DFT results

LaRhBi₂ (P4/nmm) by r²SCAN+rVV10 => C11 117 GPa, C12 58.9 GPa, C13 47.1 GPa, C33 95.9 GPa, C44 32.5 GPa, C66 47.8 GPa
Sr2Co(BO3)2 (C2/m), at 300 K by r²SCAN+U => constant-volume heat capacity 2.50 MJ/(m³ K)
Sr₆Se₅ (C2/m) by r²SCAN with spin–orbit coupling (remark: The undoped crystal's own electrons and holes change the coefficient by 10 μV/K or more up to 10¹⁸ per cm³ at 300 K, up to 10²⁰ at 600 K and up to 10²⁰ at 900 K, and the second set's often at heavier doping and lower temperature too. Those values, of which some even have their sign reversed, hang on the gap, and on giving electrons and holes the same relaxation time. r2SCAN usually makes a gap too narrow. HSE06 gives these bands a gap of 0.71 eV) => zero-doping Seebeck coefficient at 300 K in the third most conductive principal direction -648 μV K⁻¹, zero-doping Seebeck coefficient at 600 K in the third most conductive principal direction -352 μV K⁻¹, zero-doping Seebeck coefficient at 900 K in the third most conductive principal direction -261 μV K⁻¹
Mn₂GaGe (I4mm) by r²SCAN, by a search for non-collinear orders => total magnetization from a noncollinear calculation 0.00 μB per formula unit
SrZn₂AgGa (I4mm) by hybrid DFT (HSE06) => calculated electronic band gap 0.00 eV
MnPt3O6 (Cmmm) by r²SCAN+rVV10 (remark: not the ground state) => magnetization M 0.50 μ_B/atom
Ba₃CaFe₂Se₉ (P3m1) by DFT-PBEsol (remark: not the ground state) => ρ_calc 5.292 g/cm³, mean nearest-neighbor separation 2.615 Å, cell parameter a 6.644 Å, cell parameter along the c axis 10.46 Å, Se-site bond distance averaged over the first neighbor shell 2.483 Å
Mo₂PtS₆ (C2/m) by r²SCAN+rVV10 => mean atomic volume 18.6 Å³/atom
Cs₄Sn₃PbSb₄ (P3m1), -1.6% biaxial strain in the (10-10) plane by SevenNet-0 (machine-learned potential) (remark: without LO-TO splitting) => highest phonon wavenumber at q = 0 (without LO–TO splitting) 132 1/cm
Ca₂IrAuIn₄ (Pm) by DFT-PBEsol => electronic density of states near the Fermi level (within about 0.4 eV) 0.445 states/eV per atom
LiYW₂O₈ (P2/c), at 300 K by DFT (r2SCAN) => cutoff frequency for 50% of the phonon heat transport 59 1/cm, cutoff frequency for 90% of the phonon heat transport 370 1/cm
Ti₂TaSb (110) surface (P4/mmm), 4.9 Å film by SOGGA (remark: doubtful: it includes the strain energy of another functional's geometry) => surface energy 1.77 J/m²
Hf₃Ga (Cmcm) by DFT (r2SCAN) => mean imaginary dielectric constant ε₂ due to interband transitions at wavelengths of 800 to 2500 nm 27
PtP₂O₆F₂ (P3̄), at 300 K by r²SCAN+rVV10 => 50% thermal conductivity accumulation frequency at 100 nm grain size 65 1/cm, 90% thermal conductivity accumulation frequency at 100 nm grain size 169 1/cm
VCrN (P3̄1m), 2 + 2 superlattice by DFT (r2SCAN) => mean atomic volume 9.9 Å³/atom
Zr5Fe4Zn (P4/mmm) by DFT (r2SCAN) => C11 217 GPa, C12 74.5 GPa, C13 75.6 GPa, C33 199 GPa, C44 33.8 GPa, C66 43.0 GPa
BaMg2V2O8 (R-3) by DFT (r2SCAN) => high-frequency dielectric constant 3.52, ionic permittivity 6.84, refraction index 1.88, birefringence 0.007, sub-bandgap reflectance 0.093, electronic contribution to the polarizability 18.2 Å³ per formula unit
Li₄UPu₃Se₈ (R3̄m) by DFT (r2SCAN) => U atomic magnetic moment μ(U) 2.52 μB, Pu atomic magnetic moment μ(Pu) 4.87 μB
ZrOs2 on 4H-SiC(000-1) by r²SCAN with HSE06 band edges (remark: this method failed its lab check) => n-type SBH 1.84 eV, p-type SBH 1.30 eV
Sb₅(PO₄)₆ (P1) by DFT (r2SCAN) => calculated electronic band gap 0.66 eV
In₂Te₂S (021) surface (Cc) by r²SCAN+rVV10 => surface energy 0.49 J/m²
Ni₂In (Fd3̄m) by optB88-vdW => mean atomic volume 14.2 Å³/atom [expt.: Ni2In (P63/mmc): volume = 13.56 Å³/atom (diffraction)]
VSBr (P2₁/m) by r²SCAN+rVV10 shifted to the HSE06 gap => long-wavelength index of refraction 2.66, high-frequency dielectric constant 7.07, index of refraction n for 589 nm light 3.20, birefringence Δn at long wavelengths 0.486, optical anisotropy Δn (589 nm) 1.433, absorption threshold for vertical transitions at α = 1 μm⁻¹ 1.51 eV
Mg₅Pd₃ (I4/mcm) by DFT (r2SCAN) => Re ε_r at 633 nm wavelength -12, imaginary relative permittivity (2nk) at 633 nm 7.0
SrAu₂GeS₂Se₂ (P2₁2₁2) by DFT (r2SCAN) => mean atomic volume 26.2 Å³/atom
Pu₃PtIn₃Ge₂ (P6̄2m) by DFT (r2SCAN) => absolute value of eQV_zz/h at the germanium nucleus 65.7 MHz, position of the highest-frequency peak in the germanium NQR spectrum 11.0 MHz
Rb₂KWCl₈ (P1̄) by r²SCAN+U+rVV10 => calculated direct band gap 1.12 eV, calculated band-gap energy (incl. SOC) 1.10 eV
HgIn4As4Se (R3m), As on Se's site, in the growth that favours it most by r²SCAN+rVV10 with HSE06 band edges => formation energy with the Fermi level at midgap 0.81 eV
rocksalt InSe (Fm3̄m), +1% uniaxial strain along [001] by rev-vdW-DF2 => electronic density of states near the Fermi level (within about 0.2 eV) 0.506 states/eV per atom, mean magnitude of the group velocity on the Fermi surface 8.267 10⁵ m/s, strain-induced change in total energy 0.449 meV per atom, tension-positive uniaxial stress 0.406 GPa
Sn4SiCGe4 (P1), at 3 GPa by DFT-PBEsol => mean atomic volume 22.8 Å³/atom
Bi₂WO₆ (Aea2), +2% biaxial strain in the (100) plane, other dimensions held by DFT (r2SCAN) => electron band mass 1.23 mₑ
SrCa₃Ag₆Al₂ (R3m) by PET-MAD-S 1.6 (machine-learned potential) => modulus of rigidity (Hill average) 24.35 GPa, isotropic Young's modulus in the Voigt–Reuss–Hill (VRH) scheme 63.01 GPa, c11 89.39 GPa, c12 31.39 GPa, c13 32.57 GPa, c33 86.24 GPa